[DFT-r2SCAN] ZrPdAs (zirconium palladium arsenide) (space group Pmmn) (remark: metallic, and in good metals electrons carry most of the heat): K/μ = 2.55, speed of longitudinal sound waves = 5.20 km/s, shear sound velocity = 2.64 km/s, average sound velocity = 2.96 km/s, Debye temperature θ_D = 341 K, theoretical minimum κ_L = 0.87 W m-1 K-1
[r2SCAN+rVV10] C₂H₁₀Cl₂N₂Pt (space group P4/mnc): EFG V_zz (Cl) = 18.9 ×10²¹ V/m², EFG asymmetry parameter η at the Cl site = 0.26, modulus of the chlorine nuclear quadrupole coupling e²Qq/h = 37.4 MHz, frequency of the uppermost Cl NQR line = 18.9 MHz
[r2SCAN+rVV10] RbCu₂I₃ (rubidium copper iodide) (space group Cmcm): cell volume per atom = 33 Å3/atom
[r2SCAN+U] BaFeMo₂O₈ (barium iron molybdenum oxide) (space group C2/m) (remark: has imaginary modes): wavenumber of the most imaginary phonon mode = -82 1/cm, highest phonon frequency ω_max = 955 1/cm
[DFT-HSE06] Ag₂S₃ (silver sulfide) (space group Fdd2): ε_s = 7
[DFT-r2SCAN] As2 O6 Pd1 (space group P3̄1m), T/K = 600: median heat-carrier MFP = 32 nm, median heat-carrier speed = 3.6 km/s, median heat-carrier lifetime = 8.3 ps
[DFT-r2SCAN] H1 Nd1 O5 S1 (space group P2₁/c): C46 = 17.4 GPa
[r2SCAN+rVV10] a-S₄₀Ge₃₅Sb₂₅ (remark: a learned potential made the glass): harmonic heat capacity at 500 K = 0.353 J/g·K, harmonic heat capacity at 600 K = 0.356 J/g·K
[DFT (LDA)] Cs₂AgBiBr₆ (cesium silver bismuth bromide) (space group Fm3̄m): E_f = -1.1 eV atom⁻¹
[a dielectric-dependent hybrid with spin–orbit coupling] BiAlO₃/La₀.₅Bi₀.₅AlO₃ heterostructure grown on LSAT(001): valence band lineup (first layer measured from the second layer) = 0.243 eV, calculated bandgap of the first layer = 2.878 eV, calculated bandgap of the second layer = 4.371 eV
[PBEsol+DMFT] V2Al3 (space group C2/m), -2% uniaxial strain along [001]: highest long-lived on-site d-electron moment in the paramagnetic (PM) phase = 0.182 Bohr magnetons, max. d-shell μ_inst = 1.890 Bohr magnetons, m*/m_band = 1.258
[OFR2] Bi2O2Se (space group I4/mmm), -1.5% uniaxial strain along [100] (remark: doubtful: the result may have an error that comes from the set-up or the analysis): electron effective mass = 0.17 mₑ; vs measured: unstrained Bi2O2Se (I4/mmm): electron mass = 0.37 m_e (along c)